DFT results

Within GFN1-xTB (tight binding), Pb5 Se6 Sn1 [P-3m1] (+3% axial strain in the [0001] direction) is found to have a mean atomic volume of 25.4 Å3/atom.
rhombohedral BiI3 was studied in DFT (PBE), where its mean atomic volume equals 51.9 Å3/atom. In experiments on it, the volume is 42.23 Å³/atom (diffraction).
PbTe2 [Pa-3] was studied in r²SCAN+rVV10, where its mean atomic volume equals 37.8 Å3/atom.
Al1 As2 Ga7 Sb6 [Pm] (+2.4% isotropic strain within the (001) plane) was studied in PET-OMAD-S+D3(BJ) (machine-learned potential), where its mean atomic volume equals 26.7 Å3/atom.
Within r²SCAN+rVV10, C20H22N2O10S2Zn [C2/m] is found to have a mean atomic volume of 9.6 Å3/atom.
C4H16Cl4FeN2 [P21/c] (at 0.5 GPa) was studied in r²SCAN+D3(BJ), where its mean atomic volume equals 10.7 Å3/atom. Experimentally, C4H16Cl4FeN2 (P21/c) at ambient pressure has a volume of 11.92 Å³/atom (173 K, diffraction).
Co1 Mn1 V6 [P4/mmm] was studied in r2SCAN meta-GGA, where its mean atomic volume equals 12.5 Å3/atom.
B7 Mo1 Y3 [Cmcm] was studied in r2SCAN meta-GGA, where its mean atomic volume equals 12.0 Å3/atom.
Al2V3Mo2 [R-3m] was studied in DFT (PBEsol), where its mean atomic volume equals 14.2 Å3/atom.
scheelite-type LuVO4 [I41/a] was studied in BEEF-vdW, where its mean atomic volume equals 11.8 Å3/atom. Measurements on LuVO4 (I41/amd) find a volume of 12.80 Å³/atom (298 K, diffraction).
Within DFT (PBEsol), Al1 As4 Ga2 In1 [Pm] (superlattice, 1/1 stacking) is found to have a mean atomic volume of 24.2 Å3/atom.
La2BiAs [P4/mmm] was studied in DFT (PBEsol), where its mean atomic volume equals 31.9 Å3/atom.
Cu1 Ni2 Sn1 [Fm-3m] was studied in r²SCAN+SOC, where its mean atomic volume equals 12.9 Å3/atom. As measured, Cu1 Ni2 Sn1 (Fm-3m) has a volume of 13.05 Å³/atom (diffraction).
Within r2SCAN meta-GGA, Al1 Te6 Y3 [R-3] (at a pressure of 1 GPa) is found to have a mean atomic volume of 31.9 Å3/atom.
Within r2SCAN meta-GGA, Br4 Ca1 In1 Tl1 [Cm] is found to have a mean atomic volume of 35.3 Å3/atom.
Ag1 Cu1 Sn1 Y2 [Amm2] (at a pressure of 2 GPa) was studied in HSE06 hybrid DFT, where its mean atomic volume equals 22.1 Å3/atom.